DFT results

CNVW in P3m1, on the lattice of NbWCN by LDA → density of states within about 0.2 eV of the Fermi energy 0.659 states/eV per atom
CuLaS3Sn in Pnma by r²SCAN → conduction-band density-of-states effective mass 0.96 m0, N_c at room temperature 2.4e+19 cm⁻³, energy of the next conduction band above the lowest one 0.00 eV, effective mass of holes 0.38 m0, m*_DOS,h 0.57 m0, effective density of states for holes at room temperature 1.1e+19 cm⁻³
ordered Ga0.8Al0.2P0.8Sb0.2 in Cm by HSE06 → E_form -0.46 eV per atom
Ca5S6Sr in C2/m, N_{S} center, site 8j at 0.24 0.33 0.75 by r2SCAN with HSE06 band edges → free-to-bound emission linewidth at room temperature (electron capture in charge state 0) 0.49 eV
K2Pd(CO3)2 in C2/m by r²SCAN → C–O nearest-neighbor distance 1.24 Å, Pd–O nearest-neighbor distance 2.03 Å, K–O nearest-neighbor distance 2.71 Å
HfNbSn4 in I4/mcm by r²SCAN → unscreened intraband plasma energy 3.58 eV, minimum unscreened plasma energy over polarizations 3.01 eV, lowest-energy plasmon 15.70 eV, solar absorptance of an opaque sample 43 %, fraction of daylight transmitted by a 10-nm-thick film 20 %, energy width ΔE of the hyperbolic window 0.00 eV
C16H28Cl2N4PdS2 in P-1 by r2SCAN+rVV10 → occupation n_2p per N atom 3.1, band center ε_2p − E_VBM of occupied N states -5.94 eV, occupation n_1s per H atom 0.7, band center ε_1s − E_VBM of occupied H states -5.70 eV, occupation n_4d per Pd atom 8.8, band center ε_4d − E_VBM of occupied Pd states -1.62 eV
CuCdAlS3 in Cm by PBEsol → electron band mass 0.16 m0
Pt3V in Pm-3m, +1.5% uniaxial strain along [001] by HISS (remark: doubtful) → net magnetic moment μ 0.32 μ_B/atom; vs measured: unstrained Pt3V (Pm-3m): saturation moment per atom = 0.025 μB (4.2 K, high-field magnetization to 150 kOe)
PbFCl-type FNdS, Nd_{i} center, in the growth that favours it most by r2SCAN with HSE06 band edges (remark: further charges may be stable) → formation energy ΔE_f with the Fermi level at the center of the bandgap 3.08 eV
IrPt2Rh in P4/nmm by r²SCAN → volume 14.6 Å³/atom
15R-SZn in R3m, Cu_{Zn} center, site 3a at 0 0 0 by r2SCAN with HSE06 band edges (remark: further charges may be stable) → (0/-) charge transition level above the VBM 1.20 eV, (0/-) charge transition level below the CBM 2.22 eV; vs measured: SZn (zinc blende, F-43m): defect level above the valence band = 1.2 eV (for Cu, acceptor)